Simulation summary

DFT (r2SCAN) predicts that Rb2PbGeCl6 in P1 has a r2SCAN E_g w/o SOC of 1.97 eV.
DFT (r2SCAN) gives K2CdZn2S4 in C2/m a r2SCAN E_g w/o SOC of 2.46 eV.
DFT (r2SCAN) gives Ca₂Li₃PaS₆ in No. 12 a r2SCAN E_g w/o SOC of 2.37 eV.
DFT (r2SCAN) gives CdIn2SiAs4 in I-42m a r2SCAN E_g w/o SOC of 0.68 eV.
DFT (r2SCAN) predicts that copper selenophosphate (Cu₃PSe₄) in No. 121 has a r2SCAN E_g w/o SOC of 0.28 eV. Experimentally, Cu3PSe4 (Pmn21) has a band gap of 1.35 eV (optical band gap).
DFT (r2SCAN) gives AcO₈RbW₂ in No. 12 a r2SCAN E_g w/o SOC of 4.20 eV.
DFT (r2SCAN) predicts that AgInSiSe4 in I-4 has a r2SCAN E_g w/o SOC of 1.72 eV.
DFT (r2SCAN) gives C19H13Br2N3O2 in C2/c a r2SCAN E_g w/o SOC of 2.78 eV.
DFT (r2SCAN) gives AlFeIrZr in No. 216 a r2SCAN E_g w/o SOC of 0.57 eV.
DFT (r2SCAN) predicts that Ag2AlSbSe4 in P1 has a r2SCAN E_g w/o SOC of 0.99 eV.
DFT (r2SCAN) predicts that CsTl2CdF5 in Immm has a r2SCAN E_g w/o SOC of 3.76 eV.
DFT (r2SCAN) predicts that Cs₂I₆O₁₈Ti in No. 148 has a r2SCAN E_g w/o SOC of 3.07 eV.
DFT (r2SCAN) predicts that Ag3NbCl2F6 in C2/m has a r2SCAN E_g w/o SOC of 2.43 eV.
DFT (r2SCAN) gives Br₄Ca in No. 2 a r2SCAN E_g w/o SOC of 2.13 eV.
DFT (r2SCAN) predicts that Pb₄PoS₃ in No. 38 has a r2SCAN E_g w/o SOC of 0.56 eV.
DFT (r2SCAN) predicts that C7H8S3 in P212121 has a r2SCAN E_g w/o SOC of 3.58 eV.